First-principles data

According to GW (G0W0 from PBE), SiO$_{2}$ [Cc] has a theoretical minimum vertical band gap of 8.822 eV. Measurements on SiO2 (P42/mnm) find an optical gap of 8.75 eV (single crystal, 290 K, optical absorption threshold).

At the HSE06 hybrid DFT level, rhombohedral AlF$_{3}$ (under 5 GPa) shows a theoretical minimum vertical band gap of 10.83 eV. In experiments on AlF3 (R-3c) at ambient pressure, the band gap is 11.0 eV (approximate value).

According to r2SCAN meta-GGA, TiLa$_{2}$O$_{5}$ [Pnma] (uniaxial strain ∥ [100]: +0.8%) has a theoretical minimum vertical band gap of 3.997 eV.

According to HSE06@PBE, BaS [Fm-3m] (at the lattice parameters of PbS) has a theoretical minimum vertical band gap of 2.396 eV. In the lab, unstrained BaS (NaCl type, Fm-3m) shows a smallest direct gap of 3.94 eV (single crystal, 2 K, direct gap at X point).